Calculations on ordered In0.75Al0.25P (No. 115) with DFT-PBE yield a volume of 24.8 Å³ per atom.

With PET-OMAD-S+D3(BJ) (machine-learned potential), we obtain for Cu2O (Pn-3m) (-1% biaxial strain in the (001) plane) a volume of 12.2 Å³ per atom. In experiments on unstrained Cu2O (Pn-3m), the volume is 12.96 Å³/atom (diffraction).

Calculations on ordered Cs0.25K0.75Br (No. 221) with DFT-PBE yield a volume of 41.5 Å³ per atom.

With DFT-PBEsol, we obtain for SrCu2As2 (I4/mmm) a volume of 18.5 Å³ per atom.

With r²SCAN+U, we obtain for Ca4Mn3O8 (No. 22) a volume of 12.5 Å³ per atom.

With DFT-PBE, we obtain for TiCd (No. 129) a volume of 19.2 Å³ per atom. Measurements on it find a volume of 18.88 Å³/atom (diffraction).

With DFT-HSE06, we obtain for La3GaO6 (No. 148) a volume of 14.7 Å³ per atom.

With r²SCAN+U, we obtain for Li2FeCrO4 (No. 25) a volume of 8.9 Å³ per atom.

With DFT-PBEsol, we obtain for Hf2Ir (I4/mcm) a volume of 19.3 Å³ per atom.

Calculations on L12 TmPt3 with DFT-r2SCAN yield a volume of 16.7 Å³ per atom. As measured, it has a volume of 16.48 Å³/atom (diffraction).

With PET-OMat-S (machine-learned potential), we obtain for ScAuGe (P63mc) (at 10 GPa) a volume of 17.5 Å³ per atom. In the lab, ScAuGe (P63mc) at ambient pressure shows a volume of 18.34 Å³/atom (diffraction).

With r²SCAN+rVV10, we obtain for RbNaCdSe2 (No. 62) a volume of 29.1 Å³ per atom.

Calculations on LiThPt (No. 189) with DFT-r2SCAN yield a volume of 21.1 Å³ per atom.

Calculations on ScTa2B6 (No. 191) with DFT-PBE yield a volume of 9.4 Å³ per atom.

With DFT-PBEsol, we obtain for Pt8Si (Cmmm) a volume of 15.2 Å³ per atom.

With DFT-PBEsol, we obtain for fluorite-type CoSi2 (at p = 4 GPa) a volume of 12.2 Å³ per atom. Experiment gives CoSi2 (Fm-3m) at ambient pressure a volume of 12.87 Å³/atom (diffraction).

Calculations on Ag4TeSeS6 (Pm) with DFT-PBEsol yield a volume of 21.2 Å³ per atom.

Calculations on SmTc2 (P63/mmc) with DFT-PBE yield a volume of 19.0 Å³ per atom.

With r²SCAN+rVV10, we obtain for Cs3Fe2Cl9 (No. 164) a volume of 27.2 Å³ per atom. Experimentally, Cs3Fe2Cl9 (P63/mmc) has a volume of 28.79 Å³/atom (diffraction).

With DFT-PBEsol, we obtain for L12 LiAl3 a volume of 16.0 Å³ per atom.

Calculations on BaSrH3 (No. 156) with DFT-r2SCAN yield a volume of 20.1 Å³ per atom.

With DFT-r2SCAN, we obtain for GeTa2Te4 (No. 64) a volume of 28.3 Å³ per atom.

With PET-OMAD-S (machine-learned potential), we obtain for NaLi2Y3S6 (C2/m) a volume of 20.5 Å³ per atom.

With SevenNet-l3i5+D3(BJ) (machine-learned potential), we obtain for ZB InP a volume of 25.6 Å³ per atom. When InP (F-43m) is measured, the volume is 25.27 Å³/atom (diffraction).